Calculated properties

formula, symmetry, system, method, remark, result, observed
ScHfAsTe2, R3m, -, r²SCAN+rVV10, -, density 7.04 g/cm³; energy above competing phases 37 meV/atom; cohesive energy 5.00 eV/atom; states at Fermi level 0.25 per eV per atom, -
carbon in a 400 nm film of Ga21In15N36 with a doping density of 1×10^17 cm^-3, -, -, VASP (HSE06 on PBE+U geometries), -, level above the valence edge 0.7872 eV; open-circuit voltage 1.37 V, -
hcp Ag, P63/mmc, at 1.5 GPa, PBEsol, -, lattice constant a 2.839 Å; lattice constant c 4.718 Å; density 10.88 g/cm³; mean distance to the nearest neighbour 2.839 Å; shortest distance from Ag to its first shell of neighbours 2.839 Å; longest distance from Ag to its first shell of neighbours 2.872 Å, "Ag (Fm-3m) at ambient pressure: density 10.492 g/cm³ (polycrystal, 293 K, vacuum-distilled); Ag (P63/mmc) at ambient pressure: a = 2.93, c = 4.79 Å (diffraction)"
AgFeO2 (silver iron oxide), I-4m2, -, r²SCAN+U, -, formation energy -1.0 eV/atom, -
Si2O3ClF, R3m, -, r²SCAN+rVV10, -, exfoliation energy 10.9 meV/Å², -
half-Heusler ScNiSb, -, -, HSE06, -, computed least direct gap 1.57 eV, -
β-silver(I) iodide, P63mc, under 2 GPa, GFN1-xTB (tight binding), without LO-TO splitting, highest zone-center phonon 158 cm-1, "AgI (P63mc): highest zone-centre phonon 112 cm⁻¹ (nanostructure, Raman scattering)"
InGaSSe, R3m, "sheet, 2 layers", PBE+D3(BJ), -, cleavage energy 0.3 J/m2, -
GaAlP2S8, P222, -, r²SCAN+D4, -, formation energy -0.6 eV/atom, -
CrMn3P4, Pm, -, r2SCAN, -, magnetic moment 0.0 μB/atom, -
RbPmF4, P4/mmm, -, r2SCAN, -, density 4.92 g/cm³; energy above competing phases 34 meV/atom, -
BaSrPdH4, Pnma, -, DD-r²SCANH with spin-orbit coupling, -, computed band gap 2.6 eV, -
YbAu, Cmcm, -, r2SCAN, -, density 12.80 g/cm³; energy above competing phases -41 meV/atom; cohesive energy 3.67 eV/atom; states at Fermi level 0.95 per eV per atom, -
SnNb2O6 (tin niobate), R3, -, r2SCAN, -, volume 14 Å³/atom, SnNb2O6 (C2/c): volume 12.87 Å³/atom (diffraction)
SiGe, P-6m2, ε_biax = -1.2% in the (10-10) plane, WC, doubtful: the gap is so narrow that the bands may be crossed or inverted, computed smallest direct gap 0.313 eV, -
CrNbO4 (chromium orthoniobate), I41md, -, r²SCAN+rVV10, -, volume 11 Å³/atom, -